Simulation summary

Within PBE0, tetragonal BaHfN2 (space group No. 129) is found to have an Eg^PBE0 of 2.99 eV. Experimentally, it has a band gap of 2.17 eV (polycrystal, optical absorption edge).
layered perovskite Li2SrTa2O7 (space group No. 139) was studied in r2SCAN+rVV10, where its V/N equals 12 Å^3/atom. Experimentally, Li2SrTa2O7 (I4/mmm) has a volume of 11.83 Å³/atom (diffraction).